Simulation summary

Calculations on MnFe2 (P-3m1) with MEAM (force field) yield a bulk modulus B0 of 160 GPa.
Calculations on Gd5Rh3 (P63/mcm) with r²SCAN yield a net magnetization of 4.62 μB/atom.
Calculations on potassium tetrafluoroargentate(III) (I4/mcm) with optB88-vdW yield a computed minimum vertical band gap of 1.877 eV.
Calculations on ordered Rb0.8K1.2TlCl3 (Immm) with HSE yield a computed band gap of 4.86 eV.
With r²SCAN, we obtain for CaIn (Pm-3m) a width of the hyperbolic energy window of 0.00 eV, an a* of 10, a CIE 1976 colour parameter b* of 2, a smallest eigenvalue of the plasma frequency tensor of 6.38 eV, an integrated solar absorptance A_sol of an optically flat surface of 33 % and a LSPR quality factor −ε′/ε″ (λ = 250 nm) of 0.25.
With LAK, we obtain for hexagonal lanthanum oxysulfide a volume of 20.4 Å³/atom. In the lab, it shows a volume of 19.70 Å³/atom (diffraction).
With GGA-PBE, we obtain for cubic cadmium selenide (F-43m) a volume of 29.6 Å³/atom. Measurements on CdSe (P63mc) find a volume of 28.05 Å³/atom (diffraction).
Calculations on Si6GeC5 (P31m) (-3% uniaxial strain along [11-20]) with GGA-PBE yield a hole effective mass mh* harmonically averaged over directions of 0.547 m0, an energy difference ΔE with respect to the unstrained lattice of 13.15 meV atom⁻¹ and a uniaxial stress (tension positive) of -11.56 GPa.
Calculations on Ge4HBr3·2H2O (P1) with r2SCAN+rVV10 yield an electron band mass of 0.11 m0.
With PBE0@PBE, we obtain for SrCAs2 (R-3m) a computed minimum vertical band gap of 1.924 eV.
Calculations on In2AlP2As (I-4m2) with PET-OMat-S (machine-learned potential) (remark: without LO-TO splitting) yield a top zone-centre optical mode of 386 cm^-1.
Calculations on a C_P center (next to 3 Al and 1 Ga) in ordered Ga1.5Al1.5PN2 (Cm) (site fraction 1/6) with DFT-LDA (remark: doubtful: the moment doesn't fit the electron count, so bands are partly filled on this k-mesh) yield a total spin magnetic moment of the cell of 0.876 Bohr magnetons and a highest spin magnetic moment among all atomic sites of 0.311 Bohr magnetons.
Calculations on TlAgTiF7 (P2_1) with r2SCAN+U yield a net magnetization of 0.00 μB/atom.
Calculations on NiRuP (Pnma) with r²SCAN yield a volume of 11.7 Å³/atom.
With r2SCAN0, we obtain for yttrium lithium fluoride (P4/nbm) a volume of 11.6 Å³/atom. Measurements on LiYF4 (I41/a) find a volume of 11.93 Å³/atom (diffraction).
Calculations on NaFeO3 (Fddd) with r2SCAN+U yield a ρ_calc of 3.81 g/cm3 and a decomposition energy (negative if stable) of 161 meV atom⁻¹.
With r²SCAN, we obtain for lithium tetrafluoroborate (I4_1/amd) a net magnetization of 0.00 μB/atom.
Calculations on wadeite-type K2TiSi3O9 with r2SCANh yield a computed band gap of 4.85 eV.
Calculations on ordered Rb0.5Li0.5CuCl2 (I222) with DD-r2SCANH with spin-orbit coupling yield a computed band gap of 5.36 eV.
Calculations on ordered AlAs0.25P0.75 (P-43m) with PBE+D3(BJ) yield a bulk modulus B0 of 84 GPa.
Calculations on Ba2BeAs2 (Pnnm) with r2SCAN+rVV10 yield a ρ_calc of 4.43 g/cm3, a decomposition energy (negative if stable) of 69 meV atom⁻¹ and an atomisation energy per atom of 3.93 eV/atom.
Calculations on In2HfCl6 (P-3m1) with r2SCAN+rVV10 yield a net magnetization of 0.00 μB/atom.
Calculations on ZrNb2CN2 (I4/mmm) with GGA-PBEsol yield a DOS near EF (about ±0.2 eV) of 0.412 states/eV per atom, an isotropic shear modulus μ (Hill approximation) of 162.6 GPa, an isotropic Young's modulus in the Voigt–Reuss–Hill (VRH) scheme of 411.8 GPa, a C11 of 493.5 GPa, a C12 of 264.5 GPa and a C13 of 111.5 GPa.
Calculations on manganese telluride (Cmcm) with GGA-PBEsol yield an a-axis lattice constant of 3.887 Å, a lattice constant b of 7.391 Å, a unit-cell parameter c of 5.760 Å, a ρ_calc of 7.326 g/cm3, an average nearest-neighbour interatomic distance of 2.730 Å and a shortest Te–neighbor distance in the first coordination shell of 2.730 Å. In experiments on MnTe (hexagonal, P63/mmc), the density is 6 g/cm³ (298 K).